First-principles data

Crystal	Space group	Case	Theory	Remark	Result	lab value
YCoF5	C2/c	-	r2SCAN+U	-	elastic constant C44 36.5 GPa; elastic constant C55 64.5 GPa; elastic constant C66 19.9 GPa; elastic constant C15 67.7 GPa; elastic constant C25 -21.4 GPa; elastic constant C35 -20.4 GPa	-
orthorhombic SnAgLiBr4	Imma	-	r2SCAN+rVV10 shifted to the HSE06 gap	-	static refractive index n(0) 2.11; high-frequency dielectric constant 4.47; refractive index n (λ = 589 nm) 2.22; long-wavelength birefringence 0.004; birefringence (λ = 589 nm) 0.007; constringence 14	-
monoclinic Ba2SiSe4	P21/m	neutral vacancy on the Si sublattice, Si-rich conditions	r2SCAN+rVV10	-	net magnetic moment change Δμ 0.0 Bohr magnetons	-
monoclinic BaK5I6	C2/m	-	r2SCAN+rVV10	-	average net Bader charge per K atom 0.81 e; average net Bader charge per Ba atom 1.31 e; average net Bader charge per I atom -0.89 e	-
trigonal Pt6CaB2	P-31m	neutral interstitial Ca, simulation box of 27 atoms	r2SCAN+SOC	-	density of states N(E) averaged over approximately EF ± 0.4 eV 0.290 states/eV per atom	-
hexagonal CrCs2Cl6	P63mc	-	r2SCAN+U+rVV10	-	Vzz at the Cr nucleus 8.78 ×10²¹ V/m²; EFG asymmetry parameter η at the Cr site 0.00; unsigned quadrupole coupling constant (QCC) of Cr 31.8 MHz; max. NQR freq. (Cr) 15.9 MHz	-
rhombohedral Pd3Ca2Ge(10-11) slab	R-3m	outermost layer a half layer of Pd, subsurface Ca	DFT-r2SCAN	-	γ_surf 1.09 J/m2	-
hexagonal OsNa2O4	P-62m	-	DFT-r2SCAN	-	computed minimum vertical gap between the valence and conduction bands 0.65 eV; bandgap calculated with spin–orbit coupling (SOC) 0.52 eV	-
orthorhombic Nb2ScB4	Immm	-	DFT-r2SCAN	-	partial DOS of Sc 3d states at EF per eV and Sc atom 0.35; partial DOS of Nb 4d states at EF per eV and Nb atom 0.47; partial DOS of B 2p states at EF per eV and B atom 0.065	-
monoclinic InBiTe3	P21/m	freestanding sheet, 1-layer	rVV10	-	cleavage energy Ecl 0.25 J/m2	-
Rb2UI2Cl4	I4/mmm	-	r2SCAN+U	-	computed minimum vertical gap between the valence and conduction bands 1.82 eV; bandgap calculated with spin–orbit coupling (SOC) 1.67 eV	-
C25H28N2O12S2	P1	-	r2SCAN+rVV10	-	average net Bader charge per C atom 0.27 e; average net Bader charge per H atom 0.19 e; average net Bader charge per O atom -1.29 e; average net Bader charge per N atom -1.40 e; average net Bader charge per S atom 3.18 e	-
triclinic CdSn2F6·6H2O	P-1	-	r2SCAN+rVV10	-	elastic constant C11 25.8 GPa; elastic constant C12 11.5 GPa; elastic constant C13 14.4 GPa; elastic constant C22 22.1 GPa; elastic constant C23 12.5 GPa; elastic constant C33 26.9 GPa	-
tetragonal AuIr3Ca2Ge4	P-4m2	iridium-193 Mössbauer spectra	DFT-r2SCAN	-	mean isomer shift δ with respect to metallic iridium 0.41 mm/s	-
cubic NbTiBa2O6	Fm-3m	pressurized to 2 GPa	r2SCAN+D3(BJ)-ATM	-	mean atomic volume 13.0 Å^3/atom	-
Ag2BiCuF8	P-1	-	r2SCAN+U	-	computed width of the forbidden gap in the insulating spin sub-band 2.24 eV	-
Si	-	Ge migration by the interstitial mechanism, diamond-cubic, charge +2	RPA+ on HSE06's orbitals	In r2SCAN, at the highest saddle, a mostly empty level lies below the host's valence edge, so the defect may not quite hold this charge there; In earlier runs, with structures that HSE06 relaxed itself, its barrier was 1.39 eV, so r2SCAN's may not suit this or the later methods; The program warned of gap_may_close	migration barrier in all three dimensions 1.41 eV	-
rhombohedral LaMo3B4O12	R32	-	r2SCAN+U and HSE06	-	maximum thickness-shear electromechanical coupling coefficient k² 9.4 %; largest thin-film piezoelectric coefficient e31,f 1.07 C/m²; maximum piezoelectric energy-harvesting figure of merit (FOM) 11.2 GPa	-
monoclinic InLa2Rb3O6	C2/m	-	DFT-r2SCAN	-	mean atomic volume 18.3 Å^3/atom	-
tetragonal Al4Zr5Y	P4/mmm	-	DFT-PBEsol	-	computed VBM–CBM gap 0.00 eV	-
RbVP2O7	P21/c	-	r2SCAN+U	-	Vzz at the Rb nucleus -3.81 ×10²¹ V/m²; EFG asymmetry parameter η at the Rb site 0.48; unsigned quadrupole coupling constant (QCC) of Rb 12.3 MHz; max. NQR freq. (Rb) 6.38 MHz; Vzz at the V nucleus -9.01 ×10²¹ V/m²; EFG asymmetry parameter η at the V site 0.05	-
cubic AgTiF6	Fm-3m	-	DFT-PBEsol	-	mean atomic volume 16.6 Å^3/atom	AgTiF6 (P-1): volume = 14.10 Å³/atom (diffraction)
cubic Cd4B6O13	I-43m	-	r2SCAN shifted to the HSE06 gap	-	direct absorption edge (α = 10 μm⁻¹) 5.08 eV; optical absorption coefficient for vertical transitions at a wavelength of 589 nm 0.00 per μm; theoretical maximum power conversion efficiency of a 0.5 μm thick solar cell from direct absorption 0.0 %	-
tetragonal ordered SrPd2P0.5As1.5	P-4m2	neutral Pd-on-As antisite defect (4-fold site), 40-atom supercell, referenced to the pure elements	MS-B86bl	doubtful: it includes the strain energy of another functional's geometry	formation enthalpy 1.24 eV	-